Task: estimate the PBEsol result for β-trilithium antimonide.
Answer: atomic volume 17.1 Å3/atom
In the lab, it shows a volume of 17.64 Å³/atom (diffraction).

Q: What does MACE-MPA-0 (machine-learned potential) give for Y2Sc2AlInSb6 (P2/m)?
A: The atomic volume is 27.5 Å3/atom.

Q: What does r²SCAN+rVV10 give for antiperovskite GeOSr3 (Pnma)?
A: The atomic volume is 25.4 Å3/atom.
Experiment gives it a volume of 25.73 Å³/atom (diffraction).

Task: estimate the r²SCAN+rVV10 result for η-Ti3N2 (R-3m).
Answer: atomic volume 11.1 Å3/atom